crystal & symmetry & system & experiment & functional & remark & result \\
\hline
rhombohedral In4GaN4Bi & R3m & - & - & SevenNet-0 (machine-learned potential) & - & elastic stiffness c44 13.07 GPa; VRH Poisson's ratio 0.361; longitudinal wave velocity of the polycrystalline aggregate 3.655 km/s; aggregate shear-wave velocity VS 1.705 km/s; θD from elastic constants 215.5 K \\
orthorhombic ZrUNaSe4 & Imma & - & - & r2SCAN+rVV10 & - & Js 0.17 T; degree of spin polarisation at the Fermi energy 83 % \\
YbAs & Fm-3m & - & C11 = 250.5 GPa (NaCl structure, single crystal, Brillouin scattering), C12 = 147.8 GPa (NaCl structure, single crystal, Brillouin scattering) & DFT (LDA) & - & isotropic modulus of rigidity 36.8 GPa; aggregate Young's modulus 94.3 GPa; ν_iso 0.280; elastic stiffness c11 185 GPa; elastic stiffness c12 14.5 GPa; elastic stiffness c13 14.5 GPa \\
orthorhombic ZnSeO3 & Pnma & N_O, site 8d at 0.19 0.08 0.37 & - & DFT-HSE06 & - & E(3+/2+) - E_VBM 0.86 eV; E_CBM - E(3+/2+) 4.31 eV; E(0/-) - E_VBM 1.74 eV; E_CBM - E(0/-) 3.43 eV \\
monoclinic LaAgK2Br6 & P21/c & - & - & r2SCAN+rVV10 & - & mh* (⊥ ab plane) 1.9 m0; hole mass along the b-axis 3.6 m0; a-axis hole effective mass 4.6 m0 \\
PtCrTiO6 & P42nm & - & - & DFT-r2SCAN & - & volume scaling exponent of the magnetic moment 1.20; K 249 GPa \\
tetragonal SnPbTi2Zr2 & I4mm & - & - & DFT-HSE06 & - & formation energy per atom -0.4 eV per atom \\
Ni2Pt7 & - & (11-20) slab, about 7 Å thick ({211} on the underlying cubic axes), with Au for the outermost Pt & - & DFT-HSE06 & - & density of states within about 0.2 eV of the Fermi energy 0.352 states/eV per atom; electron spin polarization in an energy window around EF -20.57 %; largest atomic spin magnetic moment 1.488 μ_B \\
orthorhombic CoMgF5 & Immm & - & - & r2SCAN+U & - & average Bader charge of Mg 1.82 e; average Bader charge of Co 2.04 e; average Bader charge of F -0.77 e \\
orthorhombic Al7Fe5Ho & Imm2 & - & - & DFT-r2SCAN & - & shear modulus 87 GPa; E 211 GPa \\
monoclinic Sn2NiTi8 & Cm & - & - & DFT-r2SCAN & - & Js 0.023 T; degree of spin polarisation at the Fermi energy -35 % \\
orthorhombic Cu2Pd2Ce2LaSi4 & Immm & - & - & DFT-r2SCAN & - & ρλ product along the least favorable axis 23.2 ×10⁻¹⁶ Ω m² \\
hexagonal Nb2BSb & P63/mmc & - & - & DFT-r2SCAN & - & 5p orbital population per Sb atom (occupied states) 3.3; centre of gravity of the occupied Sb 5p states with respect to the Fermi energy -3.58 eV \\
B2 AlNi & - & (111) surface, Ni-terminated, with Al beneath & AlNi (Pm-3m): work function = 4.8 eV (single crystal, (110) face) & DFT-r2SCAN & - & vacuum work function 4.5 eV \\
Ag2GeTe2S & Cmc21 & (100) surface & - & r2SCAN+rVV10 & - & surface electron affinity (semilocal DFT) 4.51 eV; surface semi-local DFT ionization potential (IP) 4.90 eV \\
wurtzite GaN & P63mc & C on Ga's site next to C on N's site & - & DFT-r2SCAN & - & pairing energy ((C_Ga-C_N)^{+} formed from C_Ga^{+} + C_N^{0}, energy cost of separating the pair) 1.47 eV; pairing energy ((C_Ga-C_N)^{0} formed from C_Ga^{+} + C_N^{-}, energy cost of separating the pair) 1.44 eV \\
orthorhombic CaAlO4B & Ccc2 & Al_B & - & r2SCAN with HSE06 band edges & - & E_ZPL (electron capture, initial charge +1) 5.08 eV; E_rel (e⁻ capture at q = +1) 1.39 eV; mean phonon energy ħω for electron capture at q = +1 71 meV; lower-bound Huang-Rhys factor for capture of an electron by the defect with charge +1 19.5; classical ΔEb for nonradiative electron capture at charge +1 2.46 eV; emission maximum assuming radiative electron capture by a center of charge +1 3.70 eV \\
tetragonal Mo4Ta5 & I4/mmm & (100) surface, 4.8 Å film & - & PET-OMat-S (machine-learned potential) & - & surface energy per unit area 3.1 J m-2 \\
cubic InAuIrZr & F-43m & - & - & DFT-r2SCAN & without LO-TO splitting & maximum zone-center phonon frequency (no LO-TO splitting) 164 cm⁻¹ \\
orthorhombic InZn2AsSe2 & Imm2 & temperature: 300 & - & Boltzmann equation in r2SCAN+rVV10 & - & direction-averaged lattice thermal conductivity κL at 300 K from dispersion-corrected r2SCAN 10.5 W/m-K; minimum over directions of the lattice thermal conductivity κl at 300 K from r2SCAN Boltzmann transport 9.84 W/m-K; max/min LTC anisotropy at 300 K (DFT-r2SCAN + BTE) 1.11; average phonon linewidth-to-frequency ratio at 300 K from the Boltzmann transport equation with r2SCAN 1.35 %; fractional contribution of intermode tunnelling to κph at T = 300 K from the phonon Boltzmann equation in r2SCAN 0.90 % \\
BaY2PdO5 & P4/mbm & - & - & DFT-r2SCAN & - & average Bader charge of Ba 1.54 e; average Bader charge of Y 2.20 e; average Bader charge of Pd 0.74 e; average Bader charge of O -1.33 e \\
Y2SiO5 & Pnma & - & Y2SiO5 (C2/c): optical gap = 6.69 eV (8 K) & DFT-r2SCAN & - & Eg (r2SCAN, no SOC) 5.00 eV \\
tetragonal NiCu2W & P4/mmm & on the lattice of WRu2Ni & - & DFT-r2SCAN & - & frequency of the lowest Γ-point optical mode (negative values denote imaginary frequencies) 109.8 cm⁻¹ \\
LaTa(PO4)2(SO4) & Cc & - & - & DFT-r2SCAN & - & 3p orbital population per P atom (occupied states) 1.0; occupied P 3p band center relative to the valence band maximum -4.99 eV; 3p orbital population per S atom (occupied states) 1.2; occupied S 3p band center relative to the valence band maximum -6.80 eV; 2p orbital population per O atom (occupied states) 4.9; occupied O 2p band center relative to the valence band maximum -3.07 eV \\
film of tin dioxide (100) on hexagonal molybdenum ditelluride (0001) & - & - & - & r2SCAN+rVV10 & - & work of separation W_sep 0.378 J m-2; shortest interfacial contact distance 3.18 Å; interface dipole potential step ΔV 0.950 eV \\
orthorhombic Zn8Y3 & Immm & - & - & DFT-r2SCAN & - & shear modulus 36.3 GPa; E 94.2 GPa; Poisson's ratio 0.30; ρ 6.29 g/cm^3; K 74.9 GPa; universal elastic anisotropy (AU) 1.6 \\
tetragonal CrTi2Zr2N5 & I4mm & (110) surface, 8.7 Å film & - & DFT-r2SCAN & not the ground state & surface energy per unit area 1.2 J m-2 \\
zinc-blende GaAs & F-43m & Mg on Ga's site next to Zn on Ga's site & - & DFT-HSE06 & Mg_Ga–Zn_Ga(-1) may not be converged & pairing energy (Fermi level at the valence band maximum, energy cost of separating the pair) -0.02 eV; pairing energy (neutral pair from neutral constituents, energy cost of separating the pair) -0.02 eV \\
Al2GeTe & I-42d & holes & - & r2SCAN+SOC & - & (S²σ/τ)_max at T = 300 K subject to abs(S) ≥ 100 μV/K 9.2 ×10¹⁰ W/(m K² s) \\
B2 CoFe & Pm-3m & - & - & DFT-r2SCAN & doubtful: it includes the strain energy of another functional's geometry & formation energy per atom -0.2 eV per atom \\
non-crystalline Sb11Te59Se30 & - & - & - & r2SCAN+rVV10 & a learned potential made the glass & cv (harmonic, 500 K) 0.220 J g⁻¹ K⁻¹; cv (harmonic, 600 K) 0.220 J g⁻¹ K⁻¹ \\
Mn2Pd4Cu3 & C2/m & - & - & DFT-r2SCAN & - & 3d orbital population per Mn atom (occupied states) 5.5; centre of gravity of the occupied Mn 3d states with respect to the Fermi energy -3.16 eV; 4d orbital population per Pd atom (occupied states) 9.4; centre of gravity of the occupied Pd 4d states with respect to the Fermi energy -3.07 eV; 3d orbital population per Cu atom (occupied states) 9.8; centre of gravity of the occupied Cu 3d states with respect to the Fermi energy -2.56 eV \\